Ba2SrIn intermetallic [P4/mmm, no. 123]
functional: DFT (PBEsol)
N(E) within ~0.4 eV of EF: 1.125 states/eV per atom
GH: 9.55 GPa
Hill-averaged Young's modulus: 23.56 GPa
C11: 27.86 GPa
C12: 8.02 GPa
C13: 11.37 GPa

vanadium gallium nitride (V3GaN) [Pm-3m, no. 221]
functional: DFT (r2SCAN)
3d orbital population per V atom (occupied states): 3.8
DOS-weighted average of E − EF over occupied V 3d states: -2.04 eV
4s orbital population per Ga atom (occupied states): 1.2
DOS-weighted average of E − EF over occupied Ga 4s states: -7.47 eV
4p orbital population per Ga atom (occupied states): 2.7
DOS-weighted average of E − EF over occupied Ga 4p states: -3.01 eV

Ba4OSe3 [Pmm2, no. 25]
functional: r²SCAN+rVV10
electron effective mass along a: 0.32 mₑ
me* along b: 0.36 mₑ
electron effective mass along c: 1.4 mₑ

tungsten molybdenum boride (WMoB2) [Amm2, no. 38]
functional: Eliashberg theory (on r²SCAN's linear response, with PBEsol's spin-orbit correction)
r2SCAN superconducting coherence length in the clean limit, including any spin-orbit correction: 113 nm
r2SCAN λ⟨ω²⟩ with spin-orbit correction where applied: 869 meV²
Allen–Dynes logarithmic average frequency: 27.0 meV

LaZrZn2 intermetallic [P4/mmm, no. 123]
functional: DFT (r2SCAN)
compression modulus: 74 GPa

Co2FeGa intermetallic [P4/mmm, no. 123]
functional: DFT (r2SCAN)
E_form: -0.22 eV atom⁻¹
measured: Co2FeGa (Fm-3m): formation enthalpy = -103 kJ/mol (at 298 K, by direct synthesis calorimetry)

YLaO2Te [I4mm, no. 107]
functional: DFT (LDA)
conduction-band effective mass: 6.95 mₑ

(AgxCu1−x)2CdGeS4 (x = 0.75) [Pmn21, no. 31], random alloy
functional: hybrid DFT (HSE06)
calculated Eg (with SOC): 1.64 eV
calculated band-gap bowing: 0.48 eV

GeGaSbSe [P3m1, no. 156], sheet, number of layers: 1
functional: rVV10
cleavage energy Ecl: 0.38 J/m2

barium scandium oxide (Ba3Sc4O9) [R-3, no. 148]
functional: DFT (r2SCAN)
remark: doubtful
conduction-band effective mass: 2.08 mₑ

Y6MgCo2 intermetallic [Immm, no. 71]
functional: DFT (r2SCAN)
largest on-site spin moment (sphere-integrated): 1.13 Bohr magnetons

beryllium oxide [P63/m, no. 176], evaluated at temperature T = 600 K
functional: DFT (r2SCAN)
third-order anharmonic force in classically sampled thermal configurations as a percent of the harmonic force: 18
percent 4-phonon contribution to τ⁻¹ of heat-carrying phonons: 8
off-diagonal contribution to lattice thermal conductivity in percent: 3